Computed values

* KAl2S2I3 (space group P-1), NM calculation: DFT-PBE volumetric mass density 2.41 g cm⁻³, energy of cohesion 3.27 eV atom⁻¹
* zirconium(IV) sulfide, isolated sheet, 2L, θ = 0°, S aligned over a deeper S atom: r2SCAN+rVV10 ionization energy 6.7 eV
* U3CS (space group C2): DFT (r2SCAN) volume 18 Å^3/atom
* lithium carbodiimide (space group I4/mmm), +1% uniaxial deformation along [001]: DFT-PBEsol unit-cell parameter a 3.641 Å, unit cell dimension c 8.781 Å, volumetric mass density 1.538 g cm⁻³, average distance from each atom to its closest neighbor 1.565 Å, minimum first-shell coordination distance d_min of Li 2.058 Å, longest Li–neighbour distance in the first coordination sphere 2.058 Å; vs observed: unstrained Li2CN2 (I4/mmm): a = 3.687, c = 8.668 Å (diffraction); unstrained Li2CN2 (tetragonal, I4/mmm): density 1.51 g/cm³
* ordered Hg0.5Zn0.5Te (space group P-4m2): r2SCAN+rVV10 enthalpy of formation -0.3 eV atom⁻¹
* CuAuI2 (space group P3_121): DFT (r2SCAN) volumetric mass density 6.82 g cm⁻³, energy of cohesion 2.58 eV atom⁻¹
* Zr2CoP (space group P2_1/m), NM calculation: DFT (r2SCAN) volume 17 Å^3/atom
* Hf2TiNbN4 (space group I-4m2): vdW-DF2 (remark: doubtful: it includes the strain energy of another functional's geometry) enthalpy of formation -1.7 eV atom⁻¹